At the HSE06 level, orthorhombic indium(III) tungstate shows a theoretical least direct gap of 6.18 eV.
At the HSE06 level, Co3P6O20 (space group C2221, No. 20) shows a theoretical least direct gap of 1.56 eV.
At the HSE06 level, disodium trisulfide (space group C2/c, No. 15) shows a theoretical least direct gap of 2.14 eV and a theoretical band gap with spin-orbit coupling of 2.11 eV.
At the r2SCAN level, Sr2Al2O5 (space group P-3m1) shows a theoretical least direct gap of 2.45 eV.
According to HSE06, CsNa2Bi (space group Pmmn, No. 59) has a theoretical least direct gap of 0.49 eV, a theoretical band gap with spin-orbit coupling of 0.08 eV and a theoretical least direct gap with spin-orbit coupling of 0.08 eV.
At the G0W0 from r2SCAN, plus r2SCAN's shift by spin-orbit coupling level, melilite-type Sr2CdGe2OS6 (with r2SCAN cell and atomic positions) shows a theoretical least direct gap of 4.37 eV. Measurements on Sr2CdGe2OS6 (P-421m) find a band gap of 2.95 eV (optical).
According to HSE06, CsKUF6 (space group P312, No. 149) has a theoretical least direct gap of 3.59 eV.
At the HSE06 level, C12H10Br3N2Sb (space group P-1) shows a theoretical least direct gap of 2.55 eV, a theoretical band gap with spin-orbit coupling of 2.43 eV and a theoretical least direct gap with spin-orbit coupling of 2.52 eV.
At the HSE06 level, Al2CTe (space group I-42d, No. 122) shows a theoretical least direct gap of 1.40 eV, a theoretical band gap with spin-orbit coupling of 1.26 eV and a theoretical least direct gap with spin-orbit coupling of 1.26 eV.
According to HSE06, C15H16N2O6 (space group P21, No. 4) has a theoretical least direct gap of 4.67 eV and a theoretical band gap with spin-orbit coupling of 4.65 eV.
According to HSE06, Rb3Fe2Cl8 (space group C2/m) has a theoretical least direct gap of 0.10 eV.
According to HSE06, Ag2SiP2 (space group I-42d) has a theoretical least direct gap of 0.63 eV and a theoretical band gap with spin-orbit coupling of 0.62 eV.